Calculated properties

With DFT-PBEsol, we obtain for Li2YScTe4 in Cmmm a volume of 25.9 Å³/atom.

Calculations on CaSnTe2 in P4/mmm with PET-MAD-S 1.6 (machine-learned potential) yield a volume of 32.4 Å³/atom.

With optB88-vdW, we obtain for Ta2MoO8 in #35 a volume of 13.9 Å³/atom.

With DFT (r2SCAN), we obtain for CaZr2Co2 in #139 a volume of 19.8 Å³/atom.

With HSEsol, we obtain for NiAs-type MgS in #194 a volume of 17.3 Å³/atom. Experimentally, MgS (Fm-3m) has a volume of 17.61 Å³/atom (diffraction).

With r²SCAN+U, we obtain for Li5FeF8 in #65 a volume of 9.9 Å³/atom.

Calculations on BaSrLa2Au8 in Immm with vdW-DF3-opt2 yield a volume of 25.3 Å³/atom.

With r²SCAN+rVV10, we obtain for a random substitutional alloy of PbSe0.486Po0.514 in #225 a volume of 32.8 Å³/atom.

With DFT (r2SCAN), we obtain for VCr3Al in Cm a volume of 13.4 Å³/atom.

With SCAN+rVV10, we obtain for Pb3Bi2Se6 in #166 a volume of 28.9 Å³/atom.

Calculations on ZnTi4N3 in P63/mmc with DFT (r2SCAN) yield a volume of 11.2 Å³/atom.

Calculations on Fe6CoIr in Cmmm with DFT (r2SCAN) yield a volume of 12.1 Å³/atom.